Calculated properties

Within r2SCAN+rVV10 with HSE06 band edges, the point defect V_S in Ag2HgSnS4 (I-42m) (in the growth limit that most favours this defect) (remark: further charges may be stable) is found to have a defect formation energy at mid-gap of 1.27 eV.
Within r2SCAN, Ti4MoN4 (I4/m) is found to have a shear modulus of elasticity of 177 GPa and a Young's modulus of 436 GPa.
RhPoBr (C2/m) was studied in r2SCAN, where its Eg (r2SCAN, no SOC) equals 0.63 eV.
Within r2SCAN + spin-orbit coupling, CaAgSb (Pnma) (remark: The undoped crystal's own electrons and holes change the coefficient by 10 μV/K or more up to 10¹⁸ per cm³ at 300 K, up to 10¹⁹ at 600 K and up to 10¹⁹ at 900 K, and the second set's often at heavier doping and lower temperature too. Those values hang on the gap, and on giving electrons and holes the same relaxation time. r2SCAN usually makes a gap too narrow. HSE06 gives these bands a gap of 0.33 eV) is found to have an undoped c-axis Seebeck coefficient at 900 K of -90 μV K⁻¹.
RbBiTeSe (R3m) was studied in r2SCAN+rVV10, where its formation energy equals -0.8 eV/atom.
Within r2SCAN+U, YMn2AlO2(BO3)2 (Pc) is found to have an energy above the ground-state hull of 67 meV per atom and a theoretical density of 4.12 g cm⁻³.
Ca7AlMo8O32 (P1) was studied in r2SCANh (remark: the magnetic order is undecided), where its magnetic moment per atom equals 0.0 μB/atom.
Within r2SCAN+U shifted to the HSE06 gap, Na2CrCl2F2 (P-1) is found to have a 589 nm refractive index along an indicatrix axis inclined at 29° to b of 1.54, a refractive index at 589 nm at 51° to the c axis of 1.60 and a refractive index at 589 nm for light polarized at 36° to a of 1.62.
Within r2SCAN, CePdSb2 (P4/nmm) is found to have an elastic constant C11 of 109 GPa, an elastic constant C12 of 42.7 GPa, an elastic constant C13 of 39.9 GPa, an elastic constant C33 of 90.5 GPa, an elastic constant C44 of 31.6 GPa and an elastic constant C66 of 33.0 GPa.
CrVO4-type VPO4 (Cmcm) (temperature: 300) was studied in Boltzmann equation in the hybrid HSE06 (remark: without scattering by spins), where its orientationally averaged κph at T = 300 K from the BTE with HSE06 force constants equals 21.24 W/mK, its smallest principal value of the HSE06 BTE lattice thermal conductivity tensor at 300 K equals 18.91 W/mK and its max-to-min anisotropy ratio of the phonon thermal conductivity at 300 K from HSE06 BTE calculations equals 1.33.
RbKHg2As2 (P-3m1) was studied in r2SCAN+rVV10, where its mean onsite force constant of the rubidium atoms equals 28 N/m, its mean onsite force constant of the potassium atoms equals 29 N/m, its mean onsite force constant of the mercury atoms equals 74 N/m and its mean onsite force constant of the arsenic atoms equals 90 N/m.
P2O5(0001) (P321) was studied in r2SCAN, where its surface energy γ equals 0.4 J m-2.
Within r2SCAN, TiCrFeGa (F-43m) is found to have a valence-band effective DOS at 300 K of 1.3e+19 cm^-3, a ΔE to next VB (same spin) of 0.00 eV and a separation of the valence-band edges of the two spin channels of 0.83 eV.
Within vdW-DF3-opt2, BaMn2As2 (I4/mmm) is found to have a m_spin(Mn) of 3.22 μ_B. Measurements on it find an ordered moment of 3.88 μB (tetragonal ThCr2Si2-type, for Mn, 10 K, neutron powder diffraction).
ordered Mn3Ge0.5Si0.5 (C2/m) was studied in r2SCAN, where its mean surface energy of the equilibrium morphology equals 1.468 J m-2, its flatness of the Wulff polyhedron equals 1.05, its elongation of the Wulff polyhedron equals 1.01, its Wulff shape sphericity Ψ equals 0.92 and its energy of formation of a 5 nm nanocrystal equals -0.019 eV/atom.
Within r2SCAN, Sr3Te4O11 (P-1) is found to have a powder d_eff of 0.00 pm/V and a largest nonlinear optical coefficient d with fundamental and second harmonic polarised in the same direction of 0.00 pm/V.